DFT results

crystal & symmetry & case & functional & remark & result & measured \\
\hline
AgIn₃Sb₂Te₂ & P4̄m2 & electrons in the conduction band & r²SCAN with spin–orbit coupling & The undoped crystal's own electrons and holes change the coefficient by 10 μV/K or more up to 10¹⁸ per cm³ at 600 K and up to 10¹⁹ at 900 K, and the second set's often at heavier doping and lower temperature too. Those values hang on the gap, and on giving electrons and holes the same relaxation time. r2SCAN usually makes a gap too narrow. HSE06 gives these bands a gap of 0.27 eV & Seebeck coefficient S at T = 600 K and doping concentration 1e+18 cm⁻³ -86 μV K⁻¹; Seebeck coefficient S at T = 600 K and doping concentration 1e+19 cm⁻³ -101 μV K⁻¹ & - \\
ZrTaN2 & P63/mmc & - & r2SCAN meta-GGA & - & V/N 11.2 Å³ per atom & - \\
BaZrO3 & R-3c & - & r2SCAN meta-GGA & - & shear modulus 94.2 GPa; Young's modulus 235 GPa; Poisson ratio (ν) 0.25; ρ 6.18 g/cm³; hydrostatic bulk modulus 155 GPa; universal anisotropy factor AU 0.02 & BaZrO3 (Pm-3m): shear modulus = 103 GPa, Young's modulus = 240.5 GPa (polycrystal, 96% dense, 298 K), Poisson's ratio = 0.31; BaZrO3 (cubic, Pm-3m): density = 6.26 g/cm³ (theoretical (X-ray) density) \\
crednerite CuMnO₂ & - & - & r²SCAN+U & - & percentage change in lattice constant a for a volume change of 1% 0.70; axial strain εb (%) at a volume strain of 1% 0.25; per cent change in c-axis length for a unit-cell volume change of 1 per cent 0.10 & - \\
GaHfRh₂ & P4/mmm & neutral N at an interstitial site, 32-atom cell & HSE06 hybrid DFT & - & density of states within about 0.4 eV of the Fermi energy 0.292 states/eV per atom & - \\
InLaO₄Sr & Pca2₁ & - & r²SCAN shifted to the HSE06 gap & - & refractive index na at 589 nm 2.00; index of refraction along b at a wavelength of 589 nm 2.00; refractive index for 589 nm light polarised parallel to the c-axis 1.99 & - \\
Mo4Rh3Ir2 & C2/m & - & r2SCAN meta-GGA & - & interband contribution to ε2 at 3 eV 28; interband contribution to ε2 at 5 eV 9.8 & - \\
CaMg₃₀NiO₃₂ & P4/mmm & - & r²SCAN+U & - & conduction-band density-of-states effective mass 12 mₑ; effective density of states in the conduction band at 300 K 1.1e+21 cm⁻³; energy offset of the next same-spin conduction band 0.20 eV; absolute energy difference between the majority- and minority-spin conduction band edges 0.70 eV; hole effective mass mh* 2.0 mₑ; density of states effective mass of holes 3.4 mₑ & - \\
Cs4AuI2Cl & P2/m & - & r²SCAN+rVV10 & - & minimum Cs–Cl interatomic distance 3.52 Å; minimum Cs–Au interatomic distance 3.58 Å; minimum Cs–I interatomic distance 3.77 Å & - \\
Cs2TmLuO4 & P-3m1 & - & HSE06 hybrid DFT & 4f levels left out & calculated band-gap energy 4.06 eV & - \\
Co₂Ni₄Pd₃ & C2/m & (001) surface, 11.0 Å film & HSE06 hybrid DFT & - & calculated band-gap energy 0.00 eV & - \\
β-silicon nitride & - & defect pair of O at an interstitial site and O at an interstitial site & r2SCAN meta-GGA & O_i–O_i(-4) may not be converged; O_i–O_i can rearrange into a lower defect; the host may rearrange around O_i(-2) & association energy (Oᵢ[2−] + Oᵢ[2−] ⇌ (Oᵢ-Oᵢ)[4−], positive if bound) -1.34 eV & - \\
Nb12InAl3 & Pmmm & - & r2SCAN meta-GGA & - & ρ × λ (worst axis) 12.8 ×10⁻¹⁶ Ω m² & - \\
Sc5MgIr4 & P4/mmm & - & r2SCAN meta-GGA & - & volume-normalized absorption cross section of a small nanosphere in water (400–700 nm) 22 μm²/μm³; volume-normalized absorption cross section of a small nanosphere in water (700–1350 nm) 4.6 μm²/μm³ & - \\
CuGa2AsS2 & I-4m2 & - & DFT-LDA & - & softest optical mode frequency at q = 0 (negative if unstable) 67.70 cm-1 & - \\
CaS₄Sr₂Y & P2/m & - & r2SCAN meta-GGA & - & real part of the dielectric function at 633 nm 1.8; dielectric loss factor ε″ at 633 nm wavelength 0.49 & - \\